DFT results

Formula  Symmetry  System  Functional  Remark  Result  expt.
magnesium tetraphosphide  P21/c, no. 14  holes  HSE06 + SOC  -  peak τ-scaled power factor σS²/τ at room temperature 16 ×10¹⁰ W/(m K² s); peak τ-scaled power factor σS²/τ at 600 K 40 ×10¹⁰ W/(m K² s); peak τ-scaled power factor σS²/τ at 900 K 60 ×10¹⁰ W/(m K² s)  -
ordered AgTe0.5S0.5  Cmc21, no. 36  -  r²SCAN+rVV10  -  elastic stiffness constant C44 27.7 GPa; elastic stiffness constant C55 2.2 GPa; elastic stiffness constant C66 2.9 GPa  -
BaYB2O6  R-3, no. 148  -  r2SCAN  -  lattice parameter a 5.275 Å; cell length c 17.86 Å; theoretical density 3.980 g/cc; mean nearest-neighbour (NN) spacing 1.594 Å  -
TiVS4  P2/m, no. 10  with the lattice vectors of HfVS4  HISS  -  max. atomic spin moment m_s 1.115 μB  -
cubic mercury telluride  F-43m, no. 216  -  MS2  -  isotropic modulus of rigidity 14.3 GPa; aggregate Young's modulus 38.6 GPa; isotropic Poisson ratio ν 0.349; elastic stiffness constant C11 53.3 GPa; elastic stiffness constant C12 37.2 GPa; elastic stiffness constant C13 37.2 GPa  shear modulus = 14.7 GPa, Young's modulus = 39.4 GPa (290 K, Hill average from single-crystal stiffnesses), Poisson's ratio = 0.344 (isotropic average of measured elastic constants), C11 = 53.6 GPa (zinc blende, 300 K), C12 = 36.76 GPa (single crystal, 290 K, ultrasonic)
NaPoSe2  I41/amd, no. 141  (101) slab, t_film = 5.3 Å  r2SCAN  -  density of states N(E) averaged over approximately E_F ± 0.2 eV 0.380 states/eV per atom  -
TaNi2  I4/mmm, no. 139  -  PBEsol + SOC  -  phonon cutoff energy 34 meV  -
Ba2ScAu3Sb4  P-4m2  -  r²SCAN+rVV10  -  density of states at the Fermi energy including spin-orbit interaction 0.56 per eV per atom  -
Mg2ZnN2  C2/m, no. 12  -  r2SCAN  -  lattice parameter a 11.13 Å; b 3.872 Å; cell length c 7.378 Å; theoretical density 3.557 g/cc; mean nearest-neighbour (NN) spacing 1.974 Å; conventional-cell β 123.5 °  -
Sr2CoTeO6  P-1, no. 2  -  r²SCAN+U shifted to the HSE06 gap  -  optical absorption edge at 1 μm⁻¹ (direct transitions only) 4.25 eV; computed onset energy in excess of the band gap E_g 1.02 eV; optical absorption edge at 10 μm⁻¹ (direct transitions only) 4.81 eV; absorption coefficient at 589 nm from direct transitions 0.00 per μm; ideal PCE at 0.5 μm absorber thickness (direct transitions only) 0.2 %  -
tantalum  Im-3m, no. 229  isolated Nb impurity  r2SCAN  it replaces Ta  solution energy E_sol (elemental solute reference) -0.01 eV; solution energy referenced to the solute chemical potential at saturation -0.01 eV; volume difference relative to the pure host 0.0 Å³ per solute atom; vacancy–solute binding energy at the most strongly binding neighbor site -0.01 eV  -
TlBSe3  Cc, no. 9  holes  r²SCAN + SOC  The undoped crystal's own electrons and holes change the coefficient by 10 μV/K or more up to 10¹⁸ per cm³ at 900 K, and the second set's often at heavier doping and lower temperature too. Those values hang on the gap, and on giving electrons and holes the same relaxation time. r2SCAN usually makes a gap too narrow. HSE06 gives these bands a gap of 1.56 eV  600 K Seebeck coefficient when doped to 1e+18 carriers per cubic centimeter 624 μV K⁻¹; 600 K Seebeck coefficient when doped to 1e+19 carriers per cubic centimeter 426 μV K⁻¹; 600 K Seebeck coefficient when doped to 1e+20 carriers per cubic centimeter 232 μV K⁻¹; 600 K Seebeck coefficient when doped to 1e+21 carriers per cubic centimeter 76 μV K⁻¹  -
ordered RbVBr1.5Cl1.5  Pm, no. 6  -  HSE03  not the ground state  magnetization M 0.60 Bohr magnetons per atom  -
La4GeTe3  Pm-3m, no. 221  -  r²SCAN+rVV10, from the optical spectrum  -  Drude plasma frequency 3.47 eV  -
Ta5Nb4Rh2  C2/m, no. 12  -  r2SCAN  -  C_abs/V of a small sphere in water (400–700 nm) 13 μm²/μm³; C_abs/V of a small sphere in water (700–1350 nm) 3.0 μm²/μm³  -
Sc4SnC2S  P-6m2, no. 187  -  r2SCAN  -  position of the reflectivity dip 420 nm; minimum reflectance of the dip 34 %  -
Eu2GdSbO6  I4/m, no. 87  -  r2SCAN  -  effective mass of conduction electrons within the a–b plane 0.44 m0; electron mass parallel to the c-axis 0.43 m0  -
MnCoAl  I4mm, no. 107  with the lattice vectors of MnCoGa  PBEsol  -  local orbital moment on the most magnetic species 0.018 μB  -
a-Ge32As7Se61 (at.%)  -  -  r²SCAN+rVV10  a learned potential made the glass  specific heat capacity in the harmonic approximation at 100 K 0.218 J/(g K); specific heat capacity in the harmonic approximation at 150 K 0.264 J/(g K); specific heat capacity in the harmonic approximation at 200 K 0.287 J/(g K); specific heat capacity in the harmonic approximation at 250 K 0.300 J/(g K); specific heat capacity in the harmonic approximation at room temperature 0.307 J/(g K); specific heat capacity in the harmonic approximation at 400 K 0.315 J/(g K)  -
ThNi2P2  P4/nmm, no. 129  -  r2SCAN  -  density of electronic states at ε_F 0.43 per eV per atom  -
CsTlSnSe2  C2/m, no. 12  -  r²SCAN+rVV10  -  computed lowest direct bandgap including spin-orbit interaction 1.09 eV  -
ordered Ga0.75Al0.25P0.5As0.5  R3m, no. 160  +1% isotropic strain within the (11-20) plane  r²SCAN+D3(BJ)-ATM  -  atomic volume 21.6 Å³ per atom  -
Sr2YMoO6  C2/m  -  r²SCAN+U  -  max. atomic-sphere spin moment m_s 0.52 μB  -
FeGeMoO6  P42nm, no. 102  -  r²SCAN+U  -  electric field gradient (EFG) V_zz at molybdenum nuclei 8.99 ×10²¹ V/m²; Mo quadrupolar asymmetry parameter η_Q 0.75; abs(C_Q) for Mo 4.78 MHz; max. NQR freq. (Mo) 1.32 MHz  -
NbCo  R-3m, no. 166  -  r2SCAN  -  worst-axis resistivity scaling figure of merit ρ_0 × λ 33.5 ×10⁻¹⁶ Ω m²; transport spin polarization 2 %  -
Pt2AuZn6  C2/m, no. 12  (010) slab, t_film = 7.6 Å  r²SCAN+SOC  -  work function Φ 4.53 eV  -
C6H2Cl3I  P21/c, no. 14  -  r²SCAN+rVV10  -  average Bader charge of C 0.04 e; average Bader charge of H 0.11 e; average Bader charge of I 0.22 e; average Bader charge of Cl -0.22 e  -
Rb2LiCrBr6  P-3m1, no. 164  -  r²SCAN+U+rVV10  -  electric field gradient (EFG) V_zz at rubidium nuclei 1.82 ×10²¹ V/m²; Rb quadrupolar asymmetry parameter η_Q 0.00; abs(C_Q) for Rb 5.87 MHz; max. NQR freq. (Rb) 2.94 MHz; electric field gradient (EFG) V_zz at lithium nuclei 0.027 ×10²¹ V/m²; Li quadrupolar asymmetry parameter η_Q 0.00  -
Cs2Hf3O6(O2)  Immm, no. 71  -  r²SCAN0  -  atomic volume 21.1 Å³ per atom  -
Mo3RuCN  C2, no. 5  -  LDA  -  density of states N(E) averaged over approximately E_F ± 0.4 eV 0.662 states/eV per atom  -
C2H20GaNO14S2  P21, no. 4  -  r²SCAN+rVV10  -  energy above the hull (EAH) 52 meV/atom; energy of cohesion 3.93 eV atom⁻¹; theoretical density 1.97 g/cc  -
Cs4Ti3S14  C2/c, no. 15  -  r²SCAN+rVV10  -  elastic stiffness constant C44 8.9 GPa; elastic stiffness constant C55 17.4 GPa; elastic stiffness constant C66 8.7 GPa; elastic stiffness constant C15 12.2 GPa; elastic stiffness constant C25 -0.5 GPa; elastic stiffness constant C35 8.7 GPa  -